Calculated properties

[DFT-HSE06] CrN2 (space group P-6m2): theoretical smallest direct gap = 0.964 eV
[DFT-HSE06] zinc blende boron phosphide (space group #216), +2% uniaxial strain along [110]: theoretical smallest direct gap = 4.122 eV, energy relative to the unstrained cell = 5.569 meV/atom, uniaxial stress, positive in tension = 7.710 GPa; vs expt.: BP (F-43m): smallest direct gap = 4.25 eV (film, photo- and electroreflectance)
[DFT-HSE06] CaHOBr (space group #186), on the lattice of SrHOBr: theoretical smallest direct gap = 5.316 eV
[DFT-PBEsol] RuOsTe₄ (space group #10), (110) slab, 9.6 Å film (remark: doubtful: the gap is so narrow that the bands may be crossed or inverted): theoretical smallest direct gap = 0.108 eV
[DFT-HSE06] InGaSb₂ (space group #115), +5.4% shear strain between [110] and [001]: theoretical smallest direct gap = 0.190 eV; vs expt.: unstrained Ga0.5In0.5Sb (alloy, F-43m): band gap = 0.34 eV
[DFT (LDA)] MgSnP₂O₈ (space group #12): theoretical smallest direct gap = 3.192 eV
[HISS] InAl2P3 (space group Cc), (010) surface, 17.8 Å film: theoretical smallest direct gap = 2.621 eV
[PBE0] CsScSeTe (space group #160): theoretical smallest direct gap = 2.937 eV
[HSE06+D3(BJ)] C₁₈H₁₂N₂S₂ (space group #2): theoretical smallest direct gap = 1.326 eV
[mBJ] C₁₂H₈AgN₅O₃ (space group #5), at 6 GPa: theoretical smallest direct gap = 2.043 eV
[DFT (LDA)] Cs₂AlH₅ (space group #123): theoretical smallest direct gap = 2.404 eV
[CAM-B3LYP] C5H3ClN2O2 (space group P1), at 2 GPa: theoretical smallest direct gap = 6.633 eV
[r²SCAN-L] In₂Ga₆Se₇S (space group #156), +1% biaxial strain in the (0001) plane, other dimensions held: theoretical smallest direct gap = 0.864 eV
[GW (G0W0@PBE)] B3N2P (space group I-4m2), +4.5% uniaxial strain along [100]: theoretical smallest direct gap = 2.273 eV
[ωB97X] wurtzite SiGe (space group #186): theoretical smallest direct gap = 5.431 eV
[HISS] BaVAsO₆ (space group #149), (112̄0) slab, 10.0 Å film: theoretical smallest direct gap = 4.644 eV